Calculated properties

C12H18O2 in No. 2
functional: r2SCAN+rVV10
volume: 7.5 Å3/atom

Ac2(CN2)NCl in No. 65
functional: DFT-r2SCAN
volume: 20.1 Å3/atom

Cu3VTe3S in No. 160
functional: DFT-r2SCAN
volume: 24.1 Å3/atom

NaLiCoO3 in No. 15
functional: r2SCAN+U
volume: 10.3 Å3/atom

Sc2MgRh4Ga in No. 123
functional: DFT-r2SCAN
volume: 15.2 Å3/atom

Y2Rh2Au in No. 127
functional: DFT-r2SCAN
volume: 20.1 Å3/atom

Sr7Ge3 in P63mc
functional: DFT-r2SCAN
volume: 38.4 Å3/atom

KHf2V3O12 in No. 167
functional: DFT-r2SCAN
volume: 16.7 Å3/atom

CrMo2Rh6Pt3 in No. 12
functional: SevenNet-0 (machine-learned potential)
volume: 14.6 Å3/atom

Ag2GaBO4 in No. 82
functional: DFT-PBEsol
volume: 11.1 Å3/atom

MgIrAs2Se6 in No. 29
functional: r2SCAN+rVV10
volume: 21.3 Å3/atom

tricalcium dinitride (Ca3N2) in No. 167
functional: DFT-r2SCAN
volume: 18.1 Å3/atom

La2PN in No. 166
functional: DFT-HSE06
volume: 22.7 Å3/atom

A15 Nb3Pt in Pm-3n
functional: PET-OMat-S (machine-learned potential)
volume: 17.6 Å3/atom
measured: volume = 16.96 Å³/atom (diffraction)

CuFeO2 in C2/m, -1.2% biaxial strain in the (001) plane
functional: MACE-MPA-0 (machine-learned potential)
remark: doubtful
volume: 11.6 Å3/atom
measured: unstrained CuFeO2 (R-3m): volume = 11.41 Å³/atom (diffraction)

frohbergite (iron ditelluride)
functional: mBEEF
volume: 20.5 Å3/atom
measured: volume = 21.44 Å³/atom (diffraction)

Ir2PdGe in P21/m
functional: DFT-r2SCAN
volume: 14.6 Å3/atom

GdPt4In in No. 216
functional: DFT-r2SCAN
volume: 18.3 Å3/atom

C12H17NO7 in No. 5
functional: r2SCAN+rVV10
volume: 8.9 Å3/atom

Ba4Se2STe in No. 47
functional: MACE-MPA-0 (machine-learned potential)
volume: 38.0 Å3/atom

RbCuMnSe2 in No. 119
functional: DFT-r2SCAN
volume: 24.0 Å3/atom

Ba2MnP2O8 in No. 12, (001) plane strained biaxially by -1.6%
functional: HISS
volume: 16.0 Å3/atom
measured: unstrained Ba2MnP2O8 (P21/c): volume = 14.89 Å³/atom (diffraction)

C16H24CaN6O10S4 in P-1
functional: r2SCAN+rVV10
volume: 10.1 Å3/atom

ScIrSbTe5 in C2/m
functional: r2SCAN+rVV10
volume: 28.3 Å3/atom